Task: estimate the an estimate of Ce³⁺'s light (PBEsol ΔSCF and a learned potential's force constants, scaled to measurement) result for Sr3AlHO4 (I4/mcm).
Answer: estimated energy of Ce³⁺'s 5d-4f emission 2.90 eV